PET-OMAD-S (machine-learned potential) run on In2SbPS6 in Pmn21 finished: average volume per atom = 23.0 Å³/atom
r2SCAN run on HfSnSi2O8 in Cmmm finished: average volume per atom = 10.0 Å³/atom
r2SCAN run on rock-salt ZnO in Fm-3m finished: average volume per atom = 9.8 Å³/atom; vs measured: ZnO (P63mc): volume = 11.90 Å³/atom (293 K, diffraction)
r2SCAN run on Rh5FeSc2 in Pbam finished: average volume per atom = 14.8 Å³/atom
r2SCAN+U run on VNpInCl6 in P-31c finished: average volume per atom = 31.1 Å³/atom
r2SCAN+rVV10 run on Ag7Te3S in Cm finished: average volume per atom = 23.4 Å³/atom
r2SCAN run on Mn5Ge3 in P63/mcm finished: average volume per atom = 14.0 Å³/atom
HSE06 run on ZnGeSb in P-3m1 finished: average volume per atom = 27.4 Å³/atom
r2SCAN run on Ti3ZrHf2N6 in C2/m finished: average volume per atom = 10.7 Å³/atom
r2SCAN run on Zn3IrU2 in R-3m finished: average volume per atom = 17.8 Å³/atom
HSE06 run on In2Pb2O5 in P4/mmm finished: average volume per atom = 15.5 Å³/atom
r2SCAN+rVV10 run on Zr4AsTe5 in C2/m finished: average volume per atom = 27.2 Å³/atom
r2SCAN run on ordered Mg0.5Zn0.5Pt in Cmmm finished: average volume per atom = 14.7 Å³/atom
r2SCAN run on V5Rh4Pt in P4/mmm finished: average volume per atom = 13.6 Å³/atom
PBEsol run on Mg4NiPtS8 in C2/m, +1.6% uniaxial strain along [100] finished: average volume per atom = 19.2 Å³/atom
r2SCAN run on Zn3KRb4F12 in Im-3m finished: average volume per atom = 15.4 Å³/atom